## MnTa4S8 [P6_3/mmc, #194]
r2SCAN results
magnetic moment: 0.30 μB per atom

## Mn3OF5 [C2/m]
r2SCAN+U results
magnetic moment: 1.56 μB per atom

## D022 VPt3 [I4/mmm]
AM05 results
magnetic moment: 0.09 μB per atom
measured: saturation moment per atom = 0.025 μB (4.2 K, high-field magnetization to 150 kOe)

## Co3NiRh4 [I4/mmm, #139]
r2SCAN results
magnetic moment: 1.39 μB per atom

## Fe4IrRhSi2 [P-4m2]
r2SCAN results
magnetic moment: 1.28 μB per atom

## Mg5Ti13O30 [Cm, #8]
r2SCAN+U results
magnetic moment: 0.04 μB per atom

## Mg30CoCrO32 [P4/mmm, #123]
r2SCAN+U results
magnetic moment: 0.08 μB per atom

## Co7NiP4 [Pm, #6]
r2SCAN results
magnetic moment: 0.00 μB per atom